| crystal | symmetry | case | theory | result | experimental value |
|---|---|---|---|---|---|
| GaAl2N3 | #71 | (010) plane strained biaxially by -1.5% | evGW0@r²SCAN | theoretical bandgap 4.60 eV | GaAl2N3 (alloy, P63mc): band gap 4.87 eV (film, optical transmittance and reflectance) |
| V3Co3Ga2 | Pn-3m | - | DFT (r2SCAN) | nearest-neighbour V–Co distance 2.50 Å; nearest-neighbour V–Ga distance 2.50 Å; smallest vanadium–vanadium separation d_min 2.50 Å | - |
| Ta4Cr2Ge3C3 | C2/c | - | DFT (r2SCAN) | size of the spin moment per chromium atom with spin-orbit interaction included 1.98 Bohr magnetons | - |
| KCuMgSe2 | P2/c | - | r²SCAN+rVV10 | E_hull 48 meV per atom; E_coh 3.50 eV per atom; crystal density 3.75 g/cm3 | - |
| CaTi2WO8 | #12 | (010) slab, slab thickness = 9.6 Å | HSEsol+SOC | theoretical minimum direct band gap 3.400 eV | - |
| Cs4AcPa3O12 | #229 | - | DFT (r2SCAN) | total m_s (with SOC) 0.15 μB per formula unit | - |
| NaCa6Mn7Te14 | #147 | double counting: fixed, bands: r2scan, kelvin: 600 | r²SCAN+DMFT at 600 K with no U on the anions and a fixed double counting, paramagnetic | gap in the paramagnetic DMFT spectral function 0.0 eV; maximum single-axis long-lived local moment of the paramagnetic phase from DMFT 4.40 Bohr magnetons; largest DMFT instantaneous local moment m_inst along the spin quantisation axis 4.46 Bohr magnetons | - |
| Cd3Hg2Se3Te2 | Cm | - | Stillinger-Weber (force field) | V/N 30.1 A^3/atom | - |